First-principles data

Compound; Space group; System; lab value; Method; Remark; Result
MgPt2Zn2; C2/m; -; -; r2SCAN; -; "5d orbital population per Pt atom (occupied states) 9.4; EF-referenced center of mass of the occupied Pt 5d partial DOS -3.32 eV; 3d orbital population per Zn atom (occupied states) 10; EF-referenced center of mass of the occupied Zn 3d partial DOS -7.50 eV"
GaSe (0001) (P6_3/mmc)/tetragonal SnO2 (100) heterojunction; -; -; -; r²SCAN+rVV10 with HSE06 band edges; -; "valence band offset Ev(film) − Ev(substrate) 3.05 eV; conduction band offset Ec(film) − Ec(substrate) 1.99 eV"
BaNaO8Ru2; C2/m; -; -; r2SCAN; -; net spin moment 0.00 μB per atom
AgBr6Mo; R-3; -; -; HSE06; In HSE06's run a moment on Mo fell from 1.90 to 1.03 μB. In many like cases that we examined, a state that kept its moment lay lower in HSE06, so this gap may be a higher state's, and far off; calculated VBM–CBM gap 0.19 eV
Fe3Rh4Sn4Ti4; P-43m; double counting: fixed, bands: r2scan, kelvin: 600; -; r²SCAN+DMFT at 600 K with a fixed double counting; -; proportion of states on the magnetic ions at the poorer edge of the DMFT band gap, defined as 0 if the gap is absent or set by a broad band 0.00 %
AsCuF5; P-1; -; -; r²SCAN+rVV10; -; volume 14.4 Å3/atom
ZnY2ScN; P4/mmm; -; -; PBEsol; -; "electronic DOS in a window of about ±0.4 eV centered on the Fermi energy 0.666 states/eV per atom; ω_max(Γ) of the simulation cell 509.9 cm⁻¹"
AgBiCaSr; F-43m; hole carriers; -; HSE06 + spin-orbit coupling; -; "maximum power factor divided by relaxation time at 300 K 27 ×10¹⁰ W/(m K² s); maximum power factor divided by relaxation time at 600 K 73 ×10¹⁰ W/(m K² s); maximum power factor divided by relaxation time at 900 K 100 ×10¹⁰ W/(m K² s)"
FeNi4(121); I4/m; FeNi4-terminated, with FeNi4 beneath; -; r2SCAN; -; "out-of-plane displacement of outer nickel atoms (positive away from the slab centre) -0.04 Å; out-of-plane displacement of outer iron atoms (positive away from the slab centre) 0.00 Å"
(CH6N3)(BF4); R3m; -; -; r²SCAN+rVV10; -; "2p orbital population per N atom (occupied states) 4.2; occupied N 2p band center relative to the valence band maximum -4.69 eV; 2p orbital population per F atom (occupied states) 5.6; occupied F 2p band center relative to the valence band maximum -4.13 eV"
α-thorium tetrachloride; -; -; -; r²SCAN+rVV10; -; "1D u_rms(Th) at 0 K 0.033 Å; 1D u_rms(Cl) at 0 K 0.058 Å"
BiSb7Te12; C2/m; antimony antisite on the bismuth site, in the growth that favours it most; -; r²SCAN+rVV10 with HSE06 band edges; Its formation energy is below zero at every Fermi level, so either the crystal takes up this defect in bulk, or a competing phase that would limit it isn't listed; formation energy with the Fermi level at midgap -0.13 eV
LaC6N9; Cmcm; -; -; r2SCAN; -; "shear modulus μ 13.6 GPa; Young's modulus (Y) 35.3 GPa; Poisson's ratio σ 0.30; crystallographic density Dx 2.31 g/cm^3; bulk modulus 20.7 GPa; A^U 2.9"
rutile SnO2; P42/mnm; -; bulk modulus 212.3 GPa (cassiterite (rutile structure), 298 K, adiabatic); PBE0; -; bulk modulus 212 GPa
Li2Ce2Ge3; Cmcm; -; -; r2SCAN; -; g(EF) 0.32 per eV per atom
B2GeO6Zn; R-3; -; -; RPA@r²SCAN; -; formation energy from the elements -2.22 eV per atom
InLa4Zn2; R-3m; -; -; r2SCAN; -; "first-neighbor distance r(La–Zn) 3.13 Å; first-neighbor distance r(La–In) 3.35 Å"
Sn2TeSe6; C2/m; interstitial Se, in the growth that favours it most; -; r²SCAN+rVV10 with HSE06 band edges; further charges may be stable; "formation energy in the +2 charge state with the Fermi level at the valence band maximum 0.68 eV; formation energy in the +1 charge state with the Fermi level at the valence band maximum 1.14 eV; formation energy in the 0 charge state with the Fermi level at the valence band maximum 1.27 eV; formation energy in the -1 charge state with the Fermi level at the valence band maximum 2.18 eV"
RbYHgI6; P312; -; -; r²SCAN+rVV10; -; "Vzz at the Rb nucleus -0.65 ×10²¹ V/m²; asymmetry parameter of the electric field gradient at Rb 0.00; size of the Rb NMR quadrupolar coupling CQ 2.11 MHz; maximum rubidium nuclear quadrupole resonance (NQR) frequency 1.05 MHz; Vzz at the Y nucleus -0.46 ×10²¹ V/m²; asymmetry parameter of the electric field gradient at Y 0.00"
Co2FeSe3; P2_1/m; double counting: fixed, kelvin: 600; -; PBEsol+DMFT at 600 K with a fixed double counting; -; proportion of states on the magnetic ions at the poorer edge of the DMFT band gap, defined as 0 if the gap is absent or set by a broad band 0.00 %
C18H16Cl2N4Pd; P-1; at 2 GPa; C18H16Cl2N4Pd (P-1) at ambient pressure: volume 10.83 Å³/atom (293 K, diffraction); HSE06+D3; -; volume 9.5 Å3/atom
LiIO4 (lithium periodate); P2_1/c; -; -; r2SCAN; -; "electron effective mass along b 0.66 m0; effective electron mass at 20° to the a direction 0.72 m0; effective electron mass at 6° to the [101] direction 0.84 m0"
InCl (indium(I) chloride); Cmcm; -; -; r²SCAN+rVV10; -; "axial strain εa (%) at a volume strain of 1% 0.55; Δb/b (%) per 1% ΔV/V 0.38; percentage change in lattice constant c for a volume change of 1% 0.07"
Ba2NpRb3Se6; C2/m; 237Np nuclear gamma resonance (NGR) spectrum; -; r²SCAN+rVV10; -; Np isomer shift relative to NpAl2 -12 mm/s
Zn3V2O8 (zinc orthovanadate); C2/c; -; -; r²SCAN + spin-orbit coupling; -; "valence-band spin splitting 0.00 meV; α (VB spin splitting) 0.00 eV Å; spin-splitting energy ΔE (CB) 0.00 meV; spin-splitting coefficient α for conduction electrons 0.00 eV Å"
Bi9I2; P2_1/m; -; -; r²SCAN+rVV10; -; "CIELAB lightness L* 80; a* (CIELAB colour) 0.00; CIELAB b* -6; CIELAB chroma 6"
InLa4S9Sb; P4_12_12; -; optical gap 2.07 eV; PBE; -; calculated minimum direct energy gap 2.27 eV
YP5 (yttrium pentaphosphide); P2_1/m; germanium incorporated on the phosphorus sublattice, site 4f at 0.38 0.59 0.05, in the growth that favours it most; -; r²SCAN with HSE06 band edges; -; formation energy with the Fermi level at midgap 1.27 eV
Bi6MgO16S2; C2; fluorine incorporated on the oxygen sublattice, site 2b at 0 0.28 0.5, in the growth that favours it most; -; r²SCAN with HSE06 band edges; -; formation energy with the Fermi level at midgap 0.12 eV
Cs4FeO3; P-1; -; -; r²SCAN+U+rVV10 and HSE06; -; εs 10.4
Bi2Ca7S10; P-1; -; -; G0W0 from r²SCAN (with r²SCAN's spin-orbit coupling added); -; "calculated minimum direct band gap (G0W0+SOC) 2.58 eV; calculated energy difference between the lowest direct and fundamental quasiparticle gaps (G₀W₀ including spin–orbit coupling) 0.04 eV"
Ba2C4CaO12Sr; Pm; -; -; PBEsol; -; "minimum optical phonon frequency ω_min at the Γ point (imaginary modes negative) 52.53 cm⁻¹; mean high-frequency relative permittivity 2.872; orientationally averaged refractive index in the long-wavelength limit 1.694"